{"formula": "Ta2OsAl3", "sg": "P63/mmc", "xc": "DFT-PBEsol", "volume [Å³/atom]": 15.2}
{"formula": "PbCd5SSe5", "sg": "R3", "xc": "r2SCAN0", "volume [Å³/atom]": 29.4}
{"formula": "Mg4ZrAg", "sg": "P4/mmm", "xc": "DFT-r2SCAN", "volume [Å³/atom]": 20.7}
{"formula": "FeTa2Si2", "sg": "P4/mbm", "case": "at 6 GPa", "xc": "mBEEF", "volume [Å³/atom]": 13.4}
{"formula": "ScS (scandium monosulphide)", "sg": "P-6m2", "xc": "HSE12+SOC", "volume [Å³/atom]": 17.9, "lab value": "ScS (Fm-3m): volume 17.23 Å³/atom (diffraction)"}
{"formula": "CoPm6Cl10", "sg": "P-1", "xc": "r2SCAN+rVV10", "volume [Å³/atom]": 28.7}
{"formula": "As2S5", "sg": "Fdd2", "xc": "r2SCAN+rVV10", "volume [Å³/atom]": 27.5}
{"formula": "Al7Nb2Ta4", "sg": "R3m", "xc": "DFT-r2SCAN", "volume [Å³/atom]": 16.1}
{"formula": "K2ZnMo2O8", "sg": "P-3m1", "xc": "DFT-r2SCAN", "volume [Å³/atom]": 17.6}
{"formula": "GaSrSi", "sg": "Pmmm", "xc": "MACE-MPA-0 (machine-learned potential)", "volume [Å³/atom]": 24.0}
{"formula": "Cd4Zn2SeS3Te2", "sg": "C2", "xc": "MACE-MPA-0 (machine-learned potential)", "volume [Å³/atom]": 27.7}
{"formula": "Hf2RbN3", "sg": "P-3m1", "xc": "DFT-PBEsol", "volume [Å³/atom]": 14.2}